r²SCAN+rVV10 predicts that ordered CaTe0.5Se0.5 (P-6m2) has a volume of 29.1 Å³/atom. HSE06 predicts that HfFeIrIn (F-43m) (-1.2% (110) biaxial strain) has a volume of 15.7 Å³/atom. r2SCAN predicts that rhombohedral indium oxide (-1.5% uniaxial strain parallel to [1-100]) has a volume of 12.8 Å³/atom. Experiment gives unstrained In2O3 (R-3c) a volume of 12.61 Å³/atom (diffraction). r2SCAN gives the random-alloy phase of Po0.514Zr0.486O2 (Fm-3m) (remark: The cell didn't keep the structure that is given, since its atoms moved up to 0.9 Å from their sites, so its values are those of a distorted form) a volume of 12.9 Å³/atom. r2SCAN predicts that SrAu4As2 (P4_2/mnm) has a volume of 20.8 Å³/atom. r²SCAN+U gives FeVO4 (I-4) a volume of 21.8 Å³/atom. In experiments on FeVO4 (Cmcm), the volume is 11.86 Å³/atom (diffraction). HSE06 gives Hf4Pt4TlInSb2 (I-4) a volume of 21.2 Å³/atom. r2SCAN gives Hf2Be17 (R-3m) a volume of 9.2 Å³/atom. HSE06 predicts that LaScO3 (R-3c) has a volume of 13.3 Å³/atom. Experimentally, LaScO3 (Pnma) has a volume of 13.31 Å³/atom (diffraction). r2SCAN gives La3ZnAl2 (P-3m1) a volume of 27.5 Å³/atom. r2SCAN predicts that lithium niobite (LiNbO2) (P6_3/mmc) (-3.6% uniaxial strain parallel to [11-20]) has a volume of 9.3 Å³/atom. When unstrained LiNbO2 (P63/mmc) is measured, the volume is 9.66 Å³/atom (diffraction). r2SCAN gives CsRbK2Sb2O5 (Cm) a volume of 23.7 Å³/atom.